DFT results

We ran PET-OMat-S (machine-learned potential) on Mg2CdZnTe4 [Cm] (-1.5% uniaxial strain along [010]) and found that its average volume per atom is 33.5 A^3/atom.
We ran DFT-PBEsol on CuUP2 [P4/nmm] and found that its average volume per atom is 15.9 A^3/atom.
We ran optB86b-vdW on AuLiH2S2 [Pm] (at 12 GPa) and found that its average volume per atom is 12.0 A^3/atom.
We ran r2SCAN+U on Co2Ti3NbP6O24 [R3] and found that its average volume per atom is 12.4 A^3/atom.
When TaLuSe4 [P2/c] is calculated with MACE-MPA-0 (machine-learned potential), the average volume per atom is 24.4 A^3/atom.
When AgTe2 [Pa-3] is calculated with r2SCAN+rVV10, the average volume per atom is 28.1 A^3/atom.
We ran DFT-PBEsol on TaHfSi2AsSe [P4mm] and found that its average volume per atom is 16.7 A^3/atom.
When Ag3KF4 [Pm-3n] is calculated with DFT-r2SCAN, the average volume per atom is 17.1 A^3/atom.
We ran DFT-r2SCAN on ZrHf3MgCa3O12 [P4_1] and found that its average volume per atom is 12.5 A^3/atom.
We ran r2SCAN+U on titanium(III) metaphosphate [Cc] and found that its average volume per atom is 12.9 A^3/atom.
When lead metaniobate [C2/m] is calculated with AM05, the average volume per atom is 14.9 A^3/atom. As measured, PbNb2O6 (R3m) has a volume of 13.62 Å³/atom (diffraction).
When potassium triborate [P2_1/c] is calculated with DFT-PBEsol, the average volume per atom is 12.2 A^3/atom.
We ran DFT-r2SCAN on MoVNb3C5 [Cm] and found that its average volume per atom is 10.7 A^3/atom.
We ran DFT-r2SCAN on Ga2EuAs2O7 [R32] and found that its average volume per atom is 16.1 A^3/atom.
We ran r2SCAN+rVV10 on BeCd3S4 [I-42m] and found that its average volume per atom is 21.8 A^3/atom.
We ran DFT-PBEsol on In2NiYb [Cmcm] (-2% uniaxial strain along [010]) and found that its average volume per atom is 20.0 A^3/atom. Experimentally, unstrained In2NiYb (Cmcm) has a volume of 21.08 Å³/atom (diffraction).
When CH2O2F2 [C2/c] is calculated with DFT-r2SCAN, the average volume per atom is 9.8 A^3/atom.
When Zn3ZrO5 [Pc] is calculated with DFT-r2SCAN, the average volume per atom is 11.7 A^3/atom.
When L10 NiFe [P4/mmm] is calculated with DFT-PBEsol (remark: not the ground state), the average volume per atom is 10.6 A^3/atom. Experiment gives it a volume of 11.49 Å³/atom (diffraction).
We ran DFT-r2SCAN on LaPd9In2 [P4/mmm] and found that its average volume per atom is 16.9 A^3/atom.
We ran MACE-MPA-0 (machine-learned potential) on Cr7Ru [I4/mmm] and found that its average volume per atom is 12.1 A^3/atom.
When In2Sc2Se [R-3m] is calculated with DFT-PBEsol, the average volume per atom is 23.1 A^3/atom.
We ran r2SCANh on GaLuCs2O4 [P1] and found that its average volume per atom is 21.5 A^3/atom.
We ran DFT-r2SCAN on Pt3Ti2ZrSi3 [P3m1] (+2% biaxial strain in the (0001) plane) and found that its average volume per atom is 18.0 A^3/atom.